First-principles data

lithium copper indium telluride (LiCuIn2Te4) (I-42m) was studied in r2SCAN+D3(BJ)-ATM, where its wavenumber of the lowest-lying optical phonon at the Brillouin zone centre (negative if imaginary) equals 45.92 cm^-1.
Ca3Ru (Cmcm) was studied in r2SCAN+rVV10, where its width of the hyperbolic region equals 0.00 eV and its average interband dielectric loss factor ε″ over the 800–2500 nm band equals 27.
CeMg2Si2-type BaPd2As2 was studied in r2SCAN+rVV10, where its volume equals 22 Å^3/atom.
sodium thulium sulfide (NaTmS2) (R-3m) (at 300 K) was studied in r2SCAN meta-GGA, where its lattice contribution to the thermal conductivity along a within one grain of size 100 nm equals 4.3 W/m-K, its grain-interior phonon thermal conductivity parallel to b at 100 nm grain size equals 4.3 W/m-K and its κ_L along c in a single 100 nm grain equals 1.1 W/m-K.
Within r2SCAN meta-GGA, samarium nickel germanide (SmNi2Ge2) (I4/mmm) is found to have an absorption cross section per unit volume of a small sphere in water from 400 to 700 nm of 19 μm²/μm³ and an absorption cross section per unit volume of a small sphere in water from 700 to 1350 nm of 9.3 μm²/μm³.
palladium thallium phosphide (Pd5TlP) (P4/mmm) was studied in r2SCAN meta-GGA, where its ħω_p equals 3.26 eV, its root-mean-square Fermi velocity equals 6.75 ×10⁵ m/s, its ρ_0 × λ equals 32.7 ×10⁻¹⁶ Ω m², its minimum plasma frequency equals 3.01 eV, its max. plasma freq. equals 3.70 eV and its electrical resistivity times electron mean free path (ρ·λ) for transport along the best axis equals 23.8 ×10⁻¹⁶ Ω m².
Within PBEsol+U, wurtzite zinc(II) selenide (P6_3mc) (-0.5% uniaxial strain along [11-20]) (remark: without LO-TO splitting) is found to have an ω_max(Γ) of 214 cm^-1. In experiments on unstrained ZnSe (zinc blende, F-43m), the highest zone-centre phonon is 205 cm⁻¹ (powder, 300 K, Raman scattering).
Within r2SCAN meta-GGA, intermetallic Rh7Pt4Ga (P-1) is found to have a ħω_p of 4.29 eV, a root-mean-square Fermi velocity of 2.86 ×10⁵ m/s, a ρ_0 × λ of 8.45 ×10⁻¹⁶ Ω m², a minimum plasma frequency of 3.79 eV, a max. plasma freq. of 4.99 eV and an electrical resistivity times electron mean free path (ρ·λ) for transport along the best axis of 6.74 ×10⁻¹⁶ Ω m².
Hf7SiO16 (P1) was studied in PBE0 (remark: without LO-TO splitting), where its ω_max(Γ) equals 830 cm^-1.
Ba2MgAsP (Cmc2_1) was studied in r2SCAN+rVV10, where its hole effective mass along the a axis equals 0.47 m_e, its m*_h,b equals 1.2 m_e and its effective mass of holes in the c direction equals 1.5 m_e.
Within r2SCAN meta-GGA, strontium copper hydride (SrCuH3) (Cmc2_1) (at 2.5 GPa) is found to have a static dielectric constant κ of 11.
Within r2SCAN + SOC, negative charge carriers (e⁻) in NaH2AsO4·H2O (P2_1/m) is found to have a maximum S²σ/τ at 300 K of 3.1 ×10¹⁰ W/(m K² s), a maximum S²σ/τ at 600 K of 8.5 ×10¹⁰ W/(m K² s) and a maximum S²σ/τ at 900 K of 15 ×10¹⁰ W/(m K² s).
Sr2ZnSbN (P2_1/m) was studied in HSE06 + SOC, where its undoped conductivity σ divided by scattering time τ at 600 K equals 0.00061 ×10¹⁸ per Ω m s and its undoped conductivity σ divided by scattering time τ at 900 K equals 0.028 ×10¹⁸ per Ω m s.
Within HSE06 hybrid DFT, bromine at the nitrogen position in a-N57.14Si42.86 (remark: this method missed its lab check in oxides; a learned potential made the glass; only 2 of 6 sites gave a value) is found to have a standard deviation over sites of the vertical charge transition level above the VBM, charge 0 to -1 of 0.19 eV and a standard deviation over sites of the vertical charge transition level above the VBM, charge -1 to 0 of 0.11 eV.
Within r2SCAN meta-GGA, intermetallic Zr2CuGa3 (P6_3/mmc) is found to have a ρλ product along the least favorable axis of 23.0 ×10⁻¹⁶ Ω m² and a spin polarization of the current of -11 %.
Na2PbHf3O8 (R3m) was studied in r2SCAN shifted to the HSE06 gap, where its absorption threshold for vertical transitions at α = 1 μm⁻¹ equals 5.04 eV, its calculated offset of the absorption onset above the band gap equals 0.45 eV, its absorption threshold for vertical transitions at α = 10 μm⁻¹ equals 5.24 eV, its direct contribution to the absorption coefficient at 589 nm equals 0.00 per μm and its ideal PCE at 0.5 μm absorber thickness (direct transitions only) equals 0.0 %.
F-43m ZnTe(110) grown on P-4m2 CdZnTe2(112) [zincblende (110)] was studied in r2SCAN+rVV10, where its ideal work of separation equals 0.830 J m⁻², its shortest interatomic distance across the interface equals 2.64 Å and its interface dipole barrier equals 0.0178 eV.
Within r2SCAN+rVV10, Fm-3m Al(100) grown on Fm-3m CoO(100) (remark: this method failed a lab check: work of separation) is found to have an ideal work of separation of 1.40 J m⁻².
Within HSE06 + SOC, negative charge carriers (e⁻) in vacancy-ordered double perovskite rubidium hexabromotellurate (Fm-3m) is found to have a maximum S²σ/τ at 300 K of 10 ×10¹⁰ W/(m K² s), a maximum S²σ/τ at 600 K of 26 ×10¹⁰ W/(m K² s) and a maximum S²σ/τ at 900 K of 37 ×10¹⁰ W/(m K² s).
Within r2SCAN meta-GGA, intermetallic LaPdIn2 (Cmcm) is found to have a dω_max/dP of 3.7 cm-1/GPa, a Grüneisen constant of the highest-frequency vibration of 1.80, a minimum of −∂ln ω_i/∂ln V over modes with ω_i ≥ 50 cm-1 of 1.5 and a B_0 of 75 GPa.
Within r2SCAN meta-GGA, intermetallic Ca3Ni4Al7 (C2/m) is found to have an absorption cross section per unit volume of a small sphere in water from 400 to 700 nm of 19 μm²/μm³ and an absorption cross section per unit volume of a small sphere in water from 700 to 1350 nm of 4.7 μm²/μm³.
Within r2SCAN meta-GGA, Pr3Os (Pnma) (remark: 4f levels left out) is found to have a calculated energy band gap of 0.0 eV.
Within WC, zirconium at the vanadium position in BaMgAg2V2O8 (P-3) (16.7% Zr) is found to have a net magnetic moment of the simulation cell (spin only) of 1 μB and a largest local spin magnetic moment μ_spin of 0.193 μB.
Within r2SCAN meta-GGA, zirconium titanium antimonide (ZrTiSb) (I4/mmm) is found to have a paramagnetic Curie temperature θ_p of -32 K.
Within r2SCAN meta-GGA, AlSi3N (Cc) is found to have a volume of 16 Å^3/atom.
Sn3Ge12Pb (P3m1) (+1% uniaxial strain along [11-20], other dimensions held) was studied in DFT (PBEsol), where its strain energy equals 0.690 meV/atom and its axial stress under uniaxial loading (tensile positive) equals 0.983 GPa.
Within r2SCAN meta-GGA, BaMgPdAl (R3m) is found to have a CIELAB lightness of 82, a colour parameter a* of -5, a CIELAB b* (+ yellow, − blue) of 31 and a CIELAB chroma C* of 31.
Within HSE06 hybrid DFT, Ti4PdAg (Cmmm) is found to have a wavenumber of the lowest-lying optical phonon at the Brillouin zone centre (negative if imaginary) of -55.61 cm^-1.
Within r2SCAN + SOC, p-type carriers in NH4VO2(SO4)·3H2O (P2_1) (remark: The holes are so heavy that they may hop rather than move in bands, which the calculation assumes) is found to have a Seebeck coefficient at 300 K and a carrier concentration of 1e+18 cm⁻³ of 797 μV K⁻¹, a Seebeck coefficient at 300 K and a carrier concentration of 1e+19 cm⁻³ of 599 μV K⁻¹, a Seebeck coefficient at 300 K and a carrier concentration of 1e+20 cm⁻³ of 400 μV K⁻¹ and a Seebeck coefficient at 300 K and a carrier concentration of 1e+21 cm⁻³ of 196 μV K⁻¹.
Within HSE06 hybrid DFT, the O 1s core level of monoclinic perovskite bismuth scandate is found to have an E_B referred to the valence-band maximum (VBM) of 526.48 eV.
scandium zirconium vanadium phosphide (ScZrV2P2) (I4mm) was studied in r2SCAN meta-GGA, where its formation energy per atom equals -1.2 eV per atom.
Within r2SCAN meta-GGA, CaLa2BiO6 (R3) is found to have a zz component of the Ca electric-field-gradient tensor in its principal axis system of 1.37 ×10²¹ V/m², an EFG asymmetry parameter η at the Ca site of 0.00, an absolute value of eQV_zz/h at the calcium nucleus of 1.35 MHz, a highest nuclear quadrupole resonance frequency of calcium of 0.290 MHz, a zz component of the Bi electric-field-gradient tensor in its principal axis system of -3.15 ×10²¹ V/m² and an EFG asymmetry parameter η at the Bi site of 0.00.